Values from experiment

When KHCO3 (P21/c, relative to tetramethylsilane, by magic-angle-spinning NMR, on a powder, for C) is measured, the NMR chemical shift is 161.6 ppm.
Researchers measured CaS (Fm-3m, relative to liquid CS₂, by ³³S NMR, for S) and found that its NMR chemical shift is -29.1 ppm.